DFT results

Q: What does hybrid DFT (HSE06) give for ScZn₂LiSe₄ (#121) (on the lattice of LiZn2GaSe4) (remark: without LO-TO splitting)?
A: The maximum zone-center phonon frequency (no LO-TO splitting) is 389 cm⁻¹.

Task: estimate the DFT (r2SCAN) result for the (10-10) surface of ZrPtGe (P-62m).
Answer: surface energy 1.7 J m-2

Q: What does DFT (r2SCAN) give for GaZn₂Ti₃ (#123)?
A: The average volume per atom is 15 A^3/atom.

Task: estimate the r2SCAN+U result for VTaZrO₆ (#102).
Answer: ω_max 831 cm⁻¹, average phonon wavenumber 362 cm⁻¹, Debye temperature from the mean lattice vibrational frequency 694 K, widest gap in the phonon density of states 36 cm⁻¹, ZPE 67.3 meV/atom and specific isochoric heat capacity cv at T = 298 K 0.409 J/(g K)

Task: estimate the DFT (PBEsol) result for the (11-20) surface of Ba5Sr2 (R-3m) (6.8 Å film).
Answer: surface energy 0.4 J m-2

Task: estimate the hybrid DFT (HSE06) result for tetragonal TiCaO₃ (-2.25% uniaxial strain along [001]).
Answer: average volume per atom 11 A^3/atom
In experiments on unstrained TiCaO3 (I4/mcm), the volume is 11.76 Å³/atom (298 K, diffraction).

Q: What does a dielectric-dependent hybrid + spin-orbit coupling give for the Sr₀.₅Ca₀.₅Zr₀.₇₅Ti₀.₂₅O₃/BaₓSr₁₋ₓTiO₃ (x = 0.5) heterojunction, strained to Sr₀.₅Ca₀.₅Zr₀.₇₅Ti₀.₂₅O₃ (001) (remark: this method failed a lab check: barrier for electrons)?
A: The CBO (Ba₀.₅Sr₀.₅TiO₃ relative to Sr₀.₅Ca₀.₅Zr₀.₇₅Ti₀.₂₅O₃) is -0.997 eV.

Q: What does DFT (r2SCAN) give for Be₃Mo (#221)?
A: The bulk modulus B0 is 175 GPa.

Task: estimate the r2SCAN+U result for CoNa₄O₃ (#9).
Answer: average electron effective mass 0.59 mₑ

Q: What does DFT (r2SCAN) give for AuAg₄O₄ (#87)?
A: The resistivity × MFP, worst axis is 56.9 ×10⁻¹⁶ Ω m².

Q: What does r2SCAN+U give for MnAgNa₂Cl₅ (#36)?
A: The electron mass parallel to the c-axis is 0.44 mₑ, the effective mass of electrons along the crystallographic a axis is 0.46 mₑ and the electron mass parallel to the b-axis is 0.48 mₑ.

Q: What does DFT (r2SCAN) give for SnRh₂P (#14)?
A: The opaque-surface solar absorptance α_sol is 48 %, the fraction of daylight transmitted by a 10-nm-thick film is 20 %, the bandwidth of hyperbolic dispersion is 0.00 eV and the mean imaginary part of the interband dielectric function from 800 to 2500 nm is 25.

Q: What does r2SCAN+rVV10 give for the Pt(111)/ZrN(100) interface?
A: The work of separation (WoS) is 3.85 J m-2, the smallest cross-interface atomic separation is 2.68 Å and the work function of Pt minus that of ZrN is 3.57 eV.

Q: What does DFT (r2SCAN) give for BeNaSb (#194)?
A: The maximum zone-centre vibrational frequency of the computational cell is 529.4 cm⁻¹.

Q: What does r2SCAN+rVV10 give for the Pd(111)/VIr₃(111) interface?
A: The work of separation (WoS) is 4.74 J m-2, the smallest cross-interface atomic separation is 2.69 Å and the work function of Pd minus that of VIr₃ is -0.0951 eV.

Task: estimate the HSE06 + spin-orbit coupling result for conduction electrons in MgGeF₆ (#225).
Answer: 600 K Seebeck coefficient when doped to 1e+18 carriers per cubic centimeter -513 μV K⁻¹, 600 K Seebeck coefficient when doped to 1e+19 carriers per cubic centimeter -317 μV K⁻¹ and 600 K Seebeck coefficient when doped to 1e+20 carriers per cubic centimeter -138 μV K⁻¹

Q: What does r2SCAN+rVV10 with HSE06 band edges give for a sulfur-on-cadmium antisite (S_Cd) in CdS (#186) (site 2b at 1/3 2/3 0.17)?
A: The zero-phonon line (ZPL) for electron capture at q = +1 is 1.39 eV, the Franck–Condon relaxation energy on electron trapping by the +1 charge state is 0.56 eV, the mean phonon energy ħω for electron capture at q = +1 is 22 meV, the lower bound to the Huang-Rhys S factor for electron capture at a centre in charge state +1 is 25.8, the classical NMP barrier (e⁻ capture, initial charge state +1) is 0.31 eV and the photoluminescence peak energy for radiative recombination of a conduction-band electron with the defect in charge state +1 is 0.84 eV.

Task: estimate the hybrid DFT (HSE06) result for GaB₂N₂P (#156) (remark: doubtful: it includes the strain energy of another functional's geometry).
Answer: formation energy from the elements -0.1 eV atom⁻¹

Q: What does rVV10 give for MgCaSbCl (#166)?
A: The C13 is 27.56 GPa, the C33 is 64.35 GPa, the C44 is 26.76 GPa and the polycrystalline Poisson's ratio ν (Hill average) is 0.277.

Task: estimate the DFT (r2SCAN) result for Fe₄Cu₃NdO₁₂ (#204).
Answer: Neel point ignoring 4f magnetism 579 K, MFA critical temperature neglecting the 4f magnetic moments 806 K, θCW without 4f moments -838 K, total magnon bandwidth W_mag 95 meV and spin-wave velocity vsw (maximum) 30 km/s

Q: What does DFT (r2SCAN) give for Suzuki-type MgLi₆Br₈ (#225)?
A: The ω_max is 356 cm⁻¹, the average phonon wavenumber is 148 cm⁻¹, the Debye temperature from the mean lattice vibrational frequency is 283 K, the widest gap in the phonon density of states is 13 cm⁻¹, the ZPE is 27.4 meV/atom and the specific isochoric heat capacity cv at T = 298 K is 0.504 J/(g K).

Q: What does r2SCAN + spin-orbit coupling give for TaS₄ (#15) (remark: The undoped crystal's own electrons and holes change the coefficient by 10 μV/K or more up to 10¹⁸ per cm³ at 600 K and up to 10¹⁹ at 900 K, and the second set's often at heavier doping and lower temperature too. Those values hang on the gap, and on giving electrons and holes the same relaxation time. r2SCAN usually makes a gap too narrow. HSE06 gives these bands a gap of 1.29 eV)?
A: The intrinsic electrical conductivity divided by the relaxation time at 600 K is 0.021 ×10¹⁸ per Ω m s and the intrinsic electrical conductivity divided by the relaxation time at 900 K is 0.31 ×10¹⁸ per Ω m s.

Q: What does r2SCAN with HSE06 band edges give for a tungsten substitutional on antimony (W_Sb) in double perovskite SmSr₂SbO₆ (remark: further charges may be stable; 4f levels left out)?
A: The acceptor ionization energy (0/-) is 4.72 eV.

Task: estimate the r2SCAN+rVV10 result for BiCrMg₂ (#164).
Answer: calculated band gap Eg 0.0 eV

Task: estimate the DFT (r2SCAN) result for AlCuNiHf (#187).
Answer: dNN(Ni–Al) 2.45 Å, dNN(Cu–Al) 2.49 Å, dNN(Hf–Ni) 2.63 Å and dNN(Hf–Cu) 2.68 Å

Q: What does hybrid DFT (HSE06) give for an oxygen substitutional on iodine (O_I) in RbI₃ (#62) (site 4c at 0.34 0.25 0.35) (remark: further charges may be stable)?
A: The E(+/-) - E_VBM is 1.15 eV and the E_CBM - E(+/-) is 1.43 eV.

Q: What does DFT (r2SCAN) give for Sn₃Au₂Ag₄ (#12)?
A: The imaginary dielectric function ε2 (interband only) at 0.5 eV is 83, the imaginary dielectric function ε2 (interband only) at 0.75 eV is 57, the imaginary dielectric function ε2 (interband only) at 1 eV is 36, the imaginary dielectric function ε2 (interband only) at 1.25 eV is 25, the imaginary dielectric function ε2 (interband only) at 1.5 eV is 24 and the imaginary dielectric function ε2 (interband only) at 2 eV is 21.

Task: estimate the r2SCAN+rVV10 result for GaCuTe₄Cl₄ (#14).
Answer: electron density-of-states effective mass 4.6 mₑ, NC (300 K) 2.4e+20 per cm³, energy distance from the lowest conduction band to the next 0.00 eV, valence-band hole effective mass 0.72 mₑ, hole density-of-states effective mass 3.3 mₑ and valence band effective density of states Nv at 300 K 1.5e+20 per cm³

Task: estimate the DFT (r2SCAN) result for Bi₃In₃Zr₁₀ (#189).
Answer: shear modulus μ 45.5 GPa, Young's modulus (Y) 119 GPa, Poisson coefficient 0.31, crystal density 8.38 g cm⁻³, modulus of hydrostatic compression 104 GPa and universal anisotropy index A^U 0.51

Task: estimate the r2SCAN+SOC result for MoTa₂N₃(110) (#26) (8.2 Å film).
Answer: calculated band gap Eg 0.0 eV

Q: What does DFT (r2SCAN) give for PdCaBa₃ (#221)?
A: The imaginary dielectric function ε2 (interband only) at 0.5 eV is 34, the imaginary dielectric function ε2 (interband only) at 0.75 eV is 43, the imaginary dielectric function ε2 (interband only) at 1 eV is 22, the imaginary dielectric function ε2 (interband only) at 1.25 eV is 21, the imaginary dielectric function ε2 (interband only) at 1.5 eV is 12 and the imaginary dielectric function ε2 (interband only) at 2 eV is 6.6.

Q: What does r2SCAN+U+rVV10 shifted to the HSE06 gap give for VClF (#12)?
A: The direct absorption onset at α = 1 μm⁻¹ is 4.53 eV, the calculated absorption onset relative to the band gap is 0.18 eV, the direct absorption onset at α = 10 μm⁻¹ is 5.70 eV, the direct absorption coefficient at 589 nm is 0.00 per μm and the ideal PCE at 0.5 μm absorber thickness (direct transitions only) is 0.0 %.